compound, symmetry, system, theory, result, measured
In6WO12, "R-3, No. 148", (0001) surface, r2SCAN+rVV10, γ_surf 1.0 J m⁻², -
MgCu4Au, "F-43m, No. 216", -, DFT-r2SCAN, computed E_g^SOC 0.00 eV, -
2H-AgGaO2, -, -, DFT-r2SCAN, shortest Ga–O distance 1.99 Å; shortest Ag–O distance 2.10 Å, -
Mn4Co4Ge7, "I4/mmm, No. 139", -, DFT-r2SCAN, volume 14 Å^3/atom, -
CsAu3Ga2, "Pnma, No. 62", -, DFT-r2SCAN, shortest Au–Ga distance 2.59 Å; shortest Cs–Au distance 3.53 Å, -
Ni(NO3)2·2H2O, P21/c, -, r2SCAN+U+rVV10, paramagnetic Curie temperature θ_p 3.4 K, Ni(NO3)2(H2O)2 (phase not stated): Curie-Weiss temperature = 2.5 K (magnetic susceptibility)
Li3Au28Zn18In7, "R3, No. 146", -, DFT-r2SCAN, bulk modulus K 108 GPa, -
TcIr, "P-6m2, No. 187", -, DFT-r2SCAN, volume-normalized absorption cross section of a small nanosphere in water (400–700 nm) 6.0 μm²/μm³; volume-normalized absorption cross section of a small nanosphere in water (700–1350 nm) 3.5 μm²/μm³, -
Cr3NiB2, Fmm2, -, DFT-r2SCAN, volume 9 Å^3/atom, -
ZnCrTeO6, "P-31c, No. 163", -, DFT-r2SCAN, band-gap shift per unit pressure -14.9 meV/GPa; computed slope of E_g versus the natural logarithm of volume 2.04 eV; computed derivative of the smallest direct gap with respect to ln V 2.02 eV; fractional change in magnetic moment per fractional change in volume 0.19; bulk modulus 137 GPa, -
C6H7IO3, "P21, No. 4", -, r2SCAN+rVV10, m_e* (⊥ ab) 1.4 mₑ; electron effective mass along a 7.2 mₑ; m_e*[010] 9.0 mₑ, -
Mn2Co3Si, "Cmmm, No. 65", ε_biax = +3% in the (001) plane, DFT-r2SCAN, DOS near E_F (about ±0.4 eV) 0.669 states/eV per atom; spin polarization around the Fermi energy 3.38 %; largest on-site spin moment 3.455 Bohr magnetons, -
LaIr3Al2, "P6/mmm, No. 191", -, DFT-r2SCAN, volume 18 Å^3/atom, -
La3CuCo2O9, "P-3c1, No. 165", -, r2SCAN+U, energy above hull (E_hull) 16 meV/atom; ρ 7.12 g/cm3, -
Rb5Nb3OF18, "I4cm, No. 108", -, DFT-r2SCAN, energy above hull (E_hull) 0.0 meV/atom; cohesive energy (E_coh) 4.91 eV/atom; ρ 3.80 g/cm3, -
Ag2ZnGeS4, "Pmn21, No. 31", -, DFT-HSE06, ε_∞ 5.75; refractive index 2.40; birefringence 0.091; sub-gap reflectivity R 0.169; electronic part of the polarisability (α_el) 25.1 Å³ per formula unit, -
MgHfGa6, P4/mmm, -, DFT-r2SCAN, DOS near E_F (about ±0.2 eV) 0.325 states/eV per atom, -
Ta3VRu2, "P4/mmm, No. 123", -, DFT-r2SCAN, electric field gradient V_zz at V 4.93 ×10²¹ V/m²; EFG asymmetry parameter η at the V site 0.00; V NQCC (absolute value) 6.20 MHz; highest zero-field quadrupole resonance frequency of the V nuclei 1.33 MHz; electric field gradient V_zz at Ru -4.19 ×10²¹ V/m²; EFG asymmetry parameter η at the Ru site 0.00, -
KErO2, "R-3m, No. 166", -, DFT-r2SCAN, centre of the most intense infrared absorption band 252 cm^-1; IR intensity of the most intense mode 1860 km/mol; total infrared intensity 2415 km/mol; highest longitudinal-optic (LO) polar mode frequency 529 cm^-1, -
Sr2AgAu3Ga4, "P-4m2, No. 115", -, DFT-r2SCAN, shear modulus 25.9 GPa; Young's modulus E 69.6 GPa; transverse contraction ratio 0.34; ρ 8.94 g/cm3; bulk modulus 74.3 GPa; universal anisotropy 0.63, -
La3ScSb5, "P63/mcm, No. 193", recoil-free γ-ray resonance absorption by antimony-121, r2SCAN+rVV10, ⟨δ⟩ relative to InSb 0.25 mm/s, -
C16H12Br2CuN8, P-1, -, r2SCAN+rVV10 shifted to the HSE06 gap, refractive index at 589 nm for light polarized at 9° to a 1.70; refractive index at 589 nm for light polarized nearly perpendicular to the ab plane 1.92; index of refraction at 589 nm along a principal axis tilted 15° from b 2.03, -
BN, "F-43m, No. 216", ε_biax = +0.8% in the (110) plane, DFT-PBEsol, volume 6 Å^3/atom, unstrained BN (F-43m): volume = 5.91 Å³/atom (diffraction)
MnGeP2, "I-42d, No. 122", -, r2SCAN0, computed direct band gap 3.21 eV, -